Computed values

Mg3Au2Ag (P4/mmm) / r2SCAN / D_calc: 9.008 g cm⁻³ / mean nearest-neighbor separation: 2.828 Å / length of lattice vector a: 3.279 Å / cell length c: 9.852 Å / average distance from the Au site to its 14 nearest neighbors: 3.021 Å
delafossite PdCoO₂, +1.6% (10-10) biaxial strain, out-of-plane dimension fixed / PET-OMat-S (machine-learned potential) / lowest optical-branch frequency at the BZ center (negative for an imaginary mode): 152.7 cm^-1
LiCdIn₂Cl₅ (Cmc2₁) / r2SCAN+rVV10 / electric field gradient (EFG) V_zz at lithium nuclei: 0.093 ×10²¹ V/m² / Li quadrupolar asymmetry parameter η_Q: 0.42 / magnitude of C_Q(Li): 0.090 MHz / highest Li NQR frequency: 0.046 MHz / electric field gradient (EFG) V_zz at cadmium nuclei: 2.30 ×10²¹ V/m² / Cd quadrupolar asymmetry parameter η_Q: 0.50
Zr₃WN₆ (Cmc2₁) / r2SCAN / powder SHG coefficient: 21.0 pm/V / largest nonlinear optical coefficient d with fundamental and second harmonic polarised in the same direction: 30.9 pm/V / nonlinear optical Miller delta δ_M: 0.046 pm/V
AgCu₂PS₄ (Pmn2₁), silver on the copper site, growth conditions most conducive to defect formation / r2SCAN with HSE06 band edges (remark: further charges may be stable) / defect formation energy of the 0 charge state for E_F at the valence band edge: 0.16 eV
La₂YAg₂Al₇ (R-3m) / r2SCAN / density of electronic states at ε_F: 0.33 per eV per atom
Mg2Ge2PSbAs2 (C2) / HSE06 / calculated E_g: 1.46 eV
Y4SiO8 (C2/m) / SevenNet-l3i5 (machine-learned potential) (remark: without LO-TO splitting) / highest Γ-point phonon frequency: 910 cm^-1
BaLa₂Ag₃ (P4/mmm) / r2SCAN / modulus of rigidity (G): 15.4 GPa / tensile modulus: 41.1 GPa / Poisson's ratio: 0.34 / D_calc: 6.88 g cm⁻³ / bulk modulus: 42.2 GPa / universal anisotropic index: 0.24
Ni8Ge2B3 (Pmmn) / PBEsol / phonon energy ħω below which 50% of the resistivity ρ(77 K) arises: 15 meV
CuScS₂ (R3m) / HSE06 / calculated direct band gap: 2.64 eV / calculated electronic band gap E_g with SOC included: 1.62 eV [experiment: CuScS2 (P3m1): smallest direct gap 2.3 eV (optical absorption), band gap 2.05 eV (powder, diffuse reflection spectroscopy)]
CuP₂Se (Pbca), bromine dopant on a selenium site / DD-RSH-CAM (remark: further charges may be stable) / (0/−) level relative to the valence band maximum: 0.88 eV / (0/−) level's depth below the conduction band minimum: 0.63 eV
FeNi9Si2 (P4/mmm) / r2SCAN / 3d-projected local density of states at the Fermi level per eV per iron atom: 0.088 / 3d-projected local density of states at the Fermi level per eV per nickel atom: 0.54 / 3p-projected local density of states at the Fermi level per eV per silicon atom: 0.12
Mn3Au4 (I4/mmm) / r2SCAN / 11 component of the elastic stiffness tensor in Voigt notation: 126 GPa / 12 component of the elastic stiffness tensor in Voigt notation: 114 GPa / 13 component of the elastic stiffness tensor in Voigt notation: 106 GPa / 33 component of the elastic stiffness tensor in Voigt notation: 187 GPa / 44 component of the elastic stiffness tensor in Voigt notation: 59.7 GPa / 66 component of the elastic stiffness tensor in Voigt notation: 88.0 GPa
C₈H₁₃NO₂ (P2₁) / HSE06 / calculated E_g: 5.15 eV
BaSr2SnN (P4/mmm) / r2SCAN+rVV10 / Ba local moment: 0.03 μB / N local moment: 0.34 μB
K2FeNpO6 (Fm-3m) / r2SCAN+U / convex hull distance ΔE_hull: 70 meV per atom / D_calc: 5.83 g cm⁻³
NaDySe₂ (R-3m), arsenic dopant on a selenium site, growth conditions most conducive to defect formation / r2SCAN+rVV10 with HSE06 band edges (remark: further charges may be stable) / defect formation energy of the 0 charge state for E_F at the valence band edge: 1.14 eV / defect formation energy of the -1 charge state for E_F at the valence band edge: 2.17 eV
Ca₂PF (Pmmn) / r2SCAN / vibrational free energy F_vib at T = 50 K: 39 meV per atom / vibrational free energy F_vib at T = 100 K: 37 meV per atom / vibrational free energy F_vib at T = 200 K: 23 meV per atom / vibrational free energy F_vib at T = 298 K: 0.0 meV per atom / vibrational free energy F_vib at T = 600 K: -114 meV per atom / vibrational free energy F_vib at T = 1000 K: -325 meV per atom
(Al₂O₃)₀.₅₅(SiO₂)₀.₂₃₃(CaO)₀.₂₁₇ glass / r2SCAN+rVV10 (remark: a learned potential made the glass) / c_v (harmonic, 100 K): 0.249 J/(g K) / c_v (harmonic, 150 K): 0.414 J/(g K) / c_v (harmonic, 200 K): 0.556 J/(g K) / c_v (harmonic, 250 K): 0.673 J/(g K) / c_v (harmonic, 300 K): 0.766 J/(g K) / c_v (harmonic, 400 K): 0.896 J/(g K)
M'-type lutetium tantalate, nitrogen dopant on an oxygen site, on the 4g position, fractional coordinates 0.27, 0.43, -0.0 / r2SCAN with HSE06 band edges (remark: further charges may be stable) / zero-phonon line for electron capture in charge state 0: 3.85 eV / lattice relaxation energy for electron capture by the 0 charge state: 1.17 eV / average phonon energy for electron capture in charge state 0: 57 meV / lower limit on the Huang–Rhys factor for electron capture by a center of charge 0: 20.5 / emission peak energy for radiative electron capture in charge state 0: 2.68 eV
NiRh₂F₁₁ (Iba2) / r2SCAN+U+rVV10 / effective mass of electrons in the layer plane: 7.5 m_e / electron effective mass for density of states calculations: 8.6 m_e / effective density of states in the conduction band at 300 K: 6.3e+20 per cm³ / energy distance to the next-lowest conduction band with the same spin orientation: 0.00 eV / energy of the opposite-spin conduction band minimum above the CBM: 1.90 eV / hole eff. mass: 13 m_e
C₄H₁₀Cl₂N₆O₄Zn (P2₁/c) / r2SCAN with spin–orbit coupling / spin-splitting energy ΔE (VB): 0.00 meV / coefficient α of the SOC-induced valence-band spin splitting: 0.00 eV Å / spin splitting of the conduction band: 0.00 meV / spin-splitting coefficient α for conduction electrons: 0.00 eV Å
IrIn₂ (Fm-3m) / SCAN / density of states N(E) averaged over approximately E_F ± 0.2 eV: 0.458 states/eV per atom / Fermi velocity averaged over the Fermi surface: 8.659 10⁵ m/s
Ba2CaIn2P4 (C2/m) / r2SCAN+rVV10 / one-dimensional r.m.s. amplitude of vibration of barium atoms at 0 K: 0.042 Å / one-dimensional r.m.s. amplitude of vibration of calcium atoms at 0 K: 0.053 Å / one-dimensional r.m.s. amplitude of vibration of indium atoms at 0 K: 0.041 Å / one-dimensional r.m.s. amplitude of vibration of phosphorus atoms at 0 K: 0.054 Å
CaCoNi₂Ga₄ (R-3m) / r2SCAN / average volume per atom: 15.6 Å^3/atom
LiBaGe₂ (Pnma), electron carriers / HSE06 with spin–orbit coupling / Seebeck coefficient at 300 K and a carrier concentration of 1e+18 cm⁻³: 1 μV K⁻¹ / Seebeck coefficient at 300 K and a carrier concentration of 1e+19 cm⁻³: 1 μV K⁻¹ / Seebeck coefficient at 300 K and a carrier concentration of 1e+20 cm⁻³: 1 μV K⁻¹ / Seebeck coefficient at 300 K and a carrier concentration of 1e+21 cm⁻³: 3 μV K⁻¹
Mg₅Pd₄Al (P4/mmm) / r2SCAN / imaginary dielectric function ε_2 (interband only) at 0.5 eV: 104 / imaginary dielectric function ε_2 (interband only) at 0.75 eV: 46 / imaginary dielectric function ε_2 (interband only) at 1 eV: 31 / imaginary dielectric function ε_2 (interband only) at 1.25 eV: 23 / imaginary dielectric function ε_2 (interband only) at 1.5 eV: 18 / imaginary dielectric function ε_2 (interband only) at 2 eV: 13
LaZnSbO (P4/nmm) / HSE06 / calculated E_g: 0.58 eV
Sc₃ZrMn₈ (P1) / r2SCAN / 3d-projected local density of states at the Fermi level per eV per scandium atom: 0.82 / 4d-projected local density of states at the Fermi level per eV per zirconium atom: 0.89 / 3d-projected local density of states at the Fermi level per eV per manganese atom: 0.55
Ba₅Sr₅Bi₆ (Amm2) / HSE06 / calculated E_g: 0.00 eV
Ir₂In₂B (Immm) / r2SCAN / density of states at the Fermi level with spin-orbit coupling: 0.30 per eV per atom